Computed values

With LDA, we obtain for HfSiC2 in R3m (+2% uniaxial deformation along [0001]) (remark: doubtful) a hole mass (harmonic mean over directions) of 1.178 m_e.

Calculations on InB3N4 in P-43m with GFN1-xTB (tight binding) yield a hole mass (harmonic mean over directions) of 1.076 m_e, a shear modulus (Hill average) of 123.5 GPa, a Young's modulus (Hill average) of 318.0 GPa, an elastic constant C11 of 382.0 GPa and an elastic constant C12 of 182.8 GPa.

Calculations on TiSiC2 in P3m1 with r²SCAN yield a hole mass (harmonic mean over directions) of 0.394 m_e.

With GGA-PBEsol, we obtain for InAl2PAs2 in I-4m2 (+0.75% equibiaxial strain in (001)) a hole mass (harmonic mean over directions) of 0.200 m_e, an energy relative to the unstrained cell of 0.796 meV/atom and a mean in-plane stress, positive in tension of 0.729 GPa.

With GGA-PBEsol, we obtain for B1 BaO a hole mass (harmonic mean over directions) of 0.962 m_e, a shear modulus (Hill average) of 37.63 GPa, a Young's modulus (Hill average) of 97.27 GPa, an elastic constant C11 of 136.1 GPa and an elastic constant C12 of 49.07 GPa. As measured, BaO (Fm-3m) has a shear modulus of 35.4 GPa, a C11 of 126.14 GPa (rock salt, 298 K) and a C12 of 49 GPa.

With LDA, we obtain for CdHgZn2S2Se2 in P3m1 (3:3 superlattice) a hole mass (harmonic mean over directions) of 0.198 m_e.

With PBE+D3, we obtain for InAl2GaO6 in R3 (remark: doubtful) a hole mass (harmonic mean over directions) of 1.944 m_e.

With PBEsol+D3(BJ), we obtain for NaCl-type AgCl a hole mass (harmonic mean over directions) of 0.613 m_e.

With GGA-PBEsol, we obtain for CsRbGe2Cl6 in P4/mmm a hole mass (harmonic mean over directions) of 0.057 m_e.

Calculations on CaWO4 in I41/amd with GGA-PBE yield a hole mass (harmonic mean over directions) of 6.007 m_e.

Calculations on rhombohedral NaN3 with GGA-PBEsol yield a hole mass (harmonic mean over directions) of 2.232 m_e, an elastic constant C11 of 34.61 GPa, an elastic constant C12 of 12.63 GPa, an elastic constant C13 of 20.28 GPa and an elastic constant C33 of 94.39 GPa.

Calculations on KTaO3 in Pm-3m with LDA (remark: doubtful) yield a hole mass (harmonic mean over directions) of 1.400 m_e.

Calculations on RbLuS2 in R-3m (in the KLuS2 lattice) with GGA-PBEsol yield a hole mass (harmonic mean over directions) of 0.456 m_e.

Calculations on SrGaSiH in P3m1 (+2% equibiaxial strain in (0001)) with r2SCAN+D3(BJ) yield a hole mass (harmonic mean over directions) of 0.662 m_e, an energy relative to the unstrained cell of 7.380 meV/atom and a mean in-plane stress, positive in tension of 3.337 GPa.

With GGA-PBEsol, we obtain for ScYAlN3 in P3m1 (remark: doubtful: the gap is so narrow that the bands may be inverted) a hole mass (harmonic mean over directions) of 0.418 m_e.

Calculations on ordered Cd0.5Hg0.5S in P-4m2 with LDA yield a hole mass (harmonic mean over directions) of 0.118 m_e.